Simulation summary

Formula	Symmetry	System	Method	Remark	Volume [Å³/atom]	experiment
orthorhombic As6Ca5Sn2	Pbam	-	DFT (r2SCAN)	-	25.9	-
tetragonal BrCl5Cs2Po	I4mm	-	r²SCAN+D3(BJ)-ATM	-	33.4	-
monoclinic CaGa4O7	C2/c	+1% [010] uniaxial strain	DFT (r2SCAN)	-	13.7	unstrained CaGa4O7 (C2/c): volume 13.36 Å³/atom (diffraction)
tetragonal FeHfInRh	P4/nmm	-	MACE-MPA-0 (machine-learned potential)	-	16.1	-
monoclinic S2SeZn3	Cc	-	DFT (r2SCAN)	-	20.6	-
monoclinic IO8S2Tl	C2/m	-	DFT (r2SCAN)	-	17.7	-
monoclinic Br4CaLa	C2/c	-	r²SCAN+rVV10	-	29.9	-
rhombohedral C7Cr3Ta4	R3	magnetic ordering: UUD	DFT (LDA)	doubtful	9.8	-
triclinic PtC6N4H12Cl2	P-1	-	r²SCAN+rVV10	-	10.6	volume 11.15 Å³/atom (100 K, diffraction)
tetragonal As2BaNbRh	I-4m2	-	MACE-MPA-0 (machine-learned potential)	-	23.4	-
Nb2Cr3Co	R-3m	-	hybrid DFT (HSE06)	-	13.2	-
LiTlO	Pmmn	-	MACE-MPA-0 (machine-learned potential)	doubtful: it relaxed to a cell whose proportions differ from the given one's by over 8%	19.3	-
tetragonal In2NiRh	P4/mmm	-	DFT (r2SCAN)	-	15.9	-
TiPd2Ag4	C2/m	-	DFT (r2SCAN)	-	16.3	-
monoclinic AgO5Te2	C2/c	biaxially strained by -1.6% in the (001) plane	rev-vdW-DF2	-	14.8	-
RbAlPH	P63mc	-3% biaxial strain in the (0001) plane	PET-OMAD-S (machine-learned potential)	-	20.5	-